Calculated properties

With DFT-r2SCAN, we obtain for MoTi4As4 (I4/m, #87) a cell volume per atom of 18.6 Å^3/atom.

With DFT-r2SCAN, we obtain for CaSiH (R-3m, #166) a cell volume per atom of 17.8 Å^3/atom.

With DFT (LDA), we obtain for MoTaN (R3m, #160) a cell volume per atom of 12.3 Å^3/atom. Experimentally, MoTaN (P4/nmm) has a volume of 12.34 Å³/atom (diffraction).

With r²SCAN+rVV10, we obtain for Na2Mg3C6Cl8 (P-3m1) a cell volume per atom of 18.6 Å^3/atom.

With revPBE+D3(BJ), we obtain for zinc-blende silicon carbide (-1% strain applied along the [110] axis) a cell volume per atom of 10.1 Å^3/atom. Measurements on unstrained SiC (F-43m) find a volume of 10.35 Å³/atom (diffraction).

With WC, we obtain for ordered W0.5Mo0.5Ge2 (P4/mmm, #123) a cell volume per atom of 15.0 Å^3/atom.

Calculations on In2BPSb2 (I-4m2) with DFT-PBEsol yield a cell volume per atom of 25.5 Å^3/atom.

With DFT-r2SCAN, we obtain for L11 CuPt (under biaxial strain of +2% in the (0001) plane) a cell volume per atom of 13.9 Å^3/atom.

With MACE-MPA-0 (machine-learned potential), we obtain for ordered SrHf0.5Zr0.5O3 (P4/mcc, #124) a cell volume per atom of 14.2 Å^3/atom.

With r²SCAN+U, we obtain for LiMn2O4 (Imma) a cell volume per atom of 10.1 Å^3/atom. Experimentally, LiMn2O4 (Fd-3m) has a volume of 10.00 Å³/atom (diffraction).

Calculations on half-Heusler NiTiSi (+2.4% strain applied along the [001] axis) with PET-OMat-S (machine-learned potential) yield a cell volume per atom of 14.6 Å^3/atom. As measured, unstrained NiTiSi (Pnma) has a volume of 13.19 Å³/atom (diffraction).

Calculations on YCsO2 (P63/mmc, #194) with r²SCAN+rVV10 yield a cell volume per atom of 18.2 Å^3/atom.